DFT results

Formula & Space group & lab value & Theory & Computed E_gap [eV] \\
\hline
tetragonal strontium disilicide & - & SrSi2 (P4132): band gap = 0.04 eV (infrared optical conductivity) & HSE06 & 0.00 \\
Mg₃Zn₂O₅ & #166 & - & HSE06 & 4.71 \\